Computed values

Crystal  Symmetry  System  Functional  Remark  Result  expt.
C10H8Br2Fe  P21  at 4 GPa  rVV10  without LO-TO splitting  highest Γ-point phonon frequency 3204 cm^-1  C10H8Br2Fe (P21) at ambient pressure: highest zone-centre phonon = 3110 cm⁻¹ (powder, 295 K, FTIR in KBr pellet)
BaCu2GeSe2S2  C2  -  DFT (r2SCAN)  -  total magnetic moment per atom 0.0 μB/atom  -
La2Ni2GeSi  P-6m2  -  DFT (r2SCAN)  -  imaginary part of the dielectric constant due to interband transitions at 3 eV 9.0; imaginary part of the dielectric constant due to interband transitions at 5 eV 7.3  -
Ra2Lu(BO3)2Cl  P2_1/m  -  DFT (r2SCAN)  -  energy above hull (E_hull) 0.0 meV per atom; cohesive energy 6.30 eV per atom; density 6.57 g/cm^3; formation energy E_f calculated with spin–orbit coupling (SOC) -3.129 eV per atom  -
NbFe4In  F-43m  -  DFT (r2SCAN)  -  magnetization 1.12 T; spin polarization of the density of states at the Fermi level 23 %  -
Sc3Rh2In  P4/mmm  -  DFT (r2SCAN)  -  real permittivity ε′ at 633 nm 0.26; imaginary part of the dielectric constant at a wavelength of 633 nm 14  -
BaGeOF4  Pbcm  O_i center  r2SCAN with HSE06 band edges  -  charge-state transition level (+/2+) under the CBM 6.18 eV; charge-state transition level (0/+) referenced to the VBM 1.30 eV; charge-state transition level (0/+) under the CBM 4.98 eV; charge-state transition level (2-/0) referenced to the VBM 3.48 eV; charge-state transition level (2-/0) under the CBM 2.80 eV  -
YSc2  R-3m  -  DFT (r2SCAN)  -  lightness (L*) 80; CIE 1976 a* coordinate 0.00; colour coordinate b* 3; chroma in the CIE L*a*b* colour space 3  -
Ba2CaAl2P4  C2/m  Ba vacancy, in the growth that favours it most  r2SCAN+rVV10 with HSE06 band edges  further charges may be stable  formation energy E_f of the defect with charge 0 for a Fermi level at the top of the valence band 2.29 eV; formation energy E_f of the defect with charge -2 for a Fermi level at the top of the valence band 2.76 eV  -
VMn4Al3  P4/mmm  -  DFT (r2SCAN)  -  magnetization 1.14 T; spin polarization of the density of states at the Fermi level -19 %  -
Rb2CuCoF6  Cmmm  -  r2SCAN+U shifted to the HSE06 gap  -  static index of refraction (electronic only) 1.59; electronic dielectric constant 2.52; 589 nm refractive index 1.62; birefringence Δn at long wavelengths 0.087; birefringence at 589 nm 0.114; reciprocal dispersive power 20  -
Bi3InS6  Cmc2_1  -  r2SCAN and r2SCAN+rVV10  signs depend on the cell's orientation  linear EO (Pockels) coefficient r42 -13.2 pm/V; linear EO (Pockels) coefficient r51 -9.04 pm/V; linear EO (Pockels) coefficient r33 8.70 pm/V; linear EO (Pockels) coefficient r13 -7.75 pm/V; linear EO (Pockels) coefficient r23 -4.90 pm/V  -
Hf2ON2  P1  Va_N center, 1a position (0.74, 0.49, 0.95), optimal growth conditions for forming this defect  r2SCAN with HSE06 band edges  -  formation energy E_f of the defect with charge +3 for a Fermi level at the top of the valence band -3.48 eV; formation energy E_f of the defect with charge +2 for a Fermi level at the top of the valence band -2.00 eV; formation energy E_f of the defect with charge 0 for a Fermi level at the top of the valence band 2.89 eV  -
Na3LiTi2Se6  C2/m  -  DFT (r2SCAN)  -  effective mass of electrons 2.20 m₀  -
Bi2Sb2S3  R-3m  -  HSE06+D3(BJ)  -  theoretical energy gap between occupied and unoccupied states 0.000 eV  -
FeCo4Pt  P6/mmm  +1.5% shear strain between [0001] and [11-20]  DFT (PBEsol)  -  theoretical energy band gap 0.0 eV  -